Calculated properties

## PtNiCu6 (P4/mmm)
MACE-MPA-0 (machine-learned potential) results
volume per atom: 12 Å3/atom

## Ag (Fm-3m), +1.5% biaxial strain in the (111) plane
HSE results
remark: doubtful: the k-mesh, or the interpolation on it, may be too coarse
volume per atom: 18 Å3/atom
measured: unstrained Ag (Fm-3m): volume = 16.87 Å³/atom (diffraction)

## 2H-WSe2 (P63/mmc)
DFT-LDA results
volume per atom: 19 Å3/atom
measured: volume = 20.26 Å³/atom (diffraction)

## Rh5Ge (C2/m), -1.5% biaxial strain in the (001) plane
r²SCAN results
volume per atom: 14 Å3/atom

## Mg2TaO4 (Cc)
r²SCAN results
volume per atom: 11 Å3/atom

## Ti6ZnC (R-3)
r²SCAN results
volume per atom: 16 Å3/atom

## Ta2Te3 (C2/m)
r2SCAN+rVV10 results
volume per atom: 26 Å3/atom
measured: volume = 25.83 Å³/atom (diffraction)

## SbAs3Se6 (P-1)
vdW-DF-cx results
volume per atom: 25 Å3/atom

## VFePt14 (P4/mmm)
r²SCAN results
volume per atom: 15 Å3/atom

## Ba8ZnIn2 (C2/m)
r²SCAN results
volume per atom: 46 Å3/atom

## PdSb2F12 (P-1)
r2SCAN+rVV10 results
volume per atom: 14 Å3/atom

## Heusler Co2FeSi
r²SCAN results
volume per atom: 11 Å3/atom

## Y3Pd2 (R-3)
DFT-LDA results
volume per atom: 23 Å3/atom

## CaZr4Ru5 (P4/mmm)
r²SCAN results
volume per atom: 18 Å3/atom

## Ca2ThTe3S (Amm2)
GGA-PBEsol results
volume per atom: 33 Å3/atom

## ScZrGa4 (F-43m)
GGA-PBEsol results
volume per atom: 17 Å3/atom

## Ga6N3As2Sb (Cm)
r²SCAN results
volume per atom: 17 Å3/atom

## CuIn3P2Te2 (P-4m2)
r2SCANh results
volume per atom: 28 Å3/atom

## TaWTi2C4 (R3m)
HSE results
volume per atom: 10 Å3/atom

## Gd3Si2S8At (C2/c)
r²SCAN results
volume per atom: 23 Å3/atom

## GaBiSe2Te (P3m1), -0.8% biaxial strain in the (0001) plane
DFT-LDA results
volume per atom: 25 Å3/atom

## Al (Fm-3m)
r²SCAN results
volume per atom: 16 Å3/atom
measured: volume = 16.60 Å³/atom (diffraction)

## BiSb3Te3 (R-3m), random alloy
r2SCAN+rVV10 results
volume per atom: 33 Å3/atom

## Be2Si5N8 (P21/m)
r²SCAN results
volume per atom: 9 Å3/atom

## MnRh6Zn (P4/mmm)
r²SCAN results
volume per atom: 14 Å3/atom

## NaOCN (R3m)
r²SCAN results
volume per atom: 14 Å3/atom
measured: volume = 13.93 Å³/atom (diffraction)

## NaPuMoO4(SO4) (I-4)
r2SCAN+U results
volume per atom: 13 Å3/atom

## InGa2B2P5 (R3m), at 1.5 GPa
r²SCAN results
volume per atom: 17 Å3/atom

## ordered YSc0.5Al0.5N2 (Pmmm)
r²SCAN results
volume per atom: 13 Å3/atom

## ordered Mg2.5Cd0.5Pt2Au (I4/mmm), at 5 GPa
OFR2 results
volume per atom: 16 Å3/atom

## C16H16NOP (P21)
r2SCAN+rVV10 results
volume per atom: 10 Å3/atom

## Co3O2F4 (P21)
r²SCAN results
volume per atom: 11 Å3/atom